{"formula": "O₈Ru₃V", "sg": "Immm", "xc": "PET-OMat-S (machine-learned potential)", "bulk modulus K [GPa]": 232}
{"formula": "InPRh₂", "sg": "Pmmn", "xc": "r²SCAN", "bulk modulus K [GPa]": 158}
{"formula": "AsGe₂Te₃Y₆", "sg": "C2/m", "xc": "r²SCAN+rVV10", "bulk modulus K [GPa]": 70}
{"formula": "GdIn₄", "sg": "P2₁/m", "xc": "MACE-MPA-0 (machine-learned potential)", "bulk modulus K [GPa]": 44}
{"formula": "CaNi2O4", "sg": "Pbcm", "xc": "r²SCAN+U", "bulk modulus K [GPa]": 147}
{"formula": "AsPd₅Zn", "sg": "P4/mmm", "xc": "HSE", "bulk modulus K [GPa]": 158}
{"formula": "BaLaZnRuO6", "sg": "P1", "xc": "r²SCAN", "bulk modulus K [GPa]": 151}
{"formula": "hexagonal vanadium diboride", "xc": "vdW-DF3-opt2", "bulk modulus K [GPa]": 291, "experimental value": "bulk modulus 262 GPa (high-pressure X-ray diffraction)"}
{"formula": "Pt3Cu4Zn", "sg": "Immm", "xc": "r²SCAN", "bulk modulus K [GPa]": 197}
{"formula": "Cd₅Se₃Te₃Zn", "sg": "P3m1", "xc": "PET-MAD-S 1.6+D3(BJ) (machine-learned potential)", "bulk modulus K [GPa]": 45}
{"formula": "C₂₄H₃₂CdN₄O₁₄S₂", "sg": "P1̄", "xc": "r²SCAN+rVV10", "bulk modulus K [GPa]": 19}
{"formula": "LaBO3", "sg": "P-1", "xc": "r²SCAN", "bulk modulus K [GPa]": 98}
{"formula": "Ca₂InZn₃", "sg": "Cm", "xc": "GGA-PBEsol", "bulk modulus K [GPa]": 50}
{"formula": "Th3Pt4", "sg": "R-3", "xc": "r²SCAN", "bulk modulus K [GPa]": 136}
{"formula": "Cs₃O₁₄V₅", "sg": "P31m", "xc": "r²SCAN", "bulk modulus K [GPa]": 42}
{"formula": "TiPt5Sb", "sg": "P4/mmm", "xc": "r²SCAN", "bulk modulus K [GPa]": 199}
{"formula": "rock-salt LaS", "sg": "Fm-3m", "xc": "HSEsol", "bulk modulus K [GPa]": 94, "experimental value": "bulk modulus 89 GPa"}
{"formula": "AuIr₂Zn₃Zr₃", "sg": "P6̄2m", "xc": "r²SCAN", "bulk modulus K [GPa]": 156}
{"formula": "CoFeSi₂", "sg": "P2₁", "xc": "r²SCAN", "bulk modulus K [GPa]": 233}
{"formula": "tetragonal AuCl₃Cs perovskite", "sg": "I4/mmm", "xc": "r²SCAN+rVV10", "bulk modulus K [GPa]": 20}
{"formula": "Ga₂GeSc", "sg": "P4/mmm", "xc": "r²SCAN", "bulk modulus K [GPa]": 84}
{"formula": "CaSe₈Sr₃", "sg": "P2", "xc": "PET-OMat-S (machine-learned potential)", "bulk modulus K [GPa]": 32}
{"formula": "C₈H₁₈N₂NiP₂S₂", "sg": "P2₁/c", "xc": "r²SCAN+rVV10", "bulk modulus K [GPa]": 10}
{"formula": "Ag₂CdP₂S₆", "sg": "C2/c", "xc": "MACE-MPA-0+D3(BJ) (machine-learned potential)", "bulk modulus K [GPa]": 43}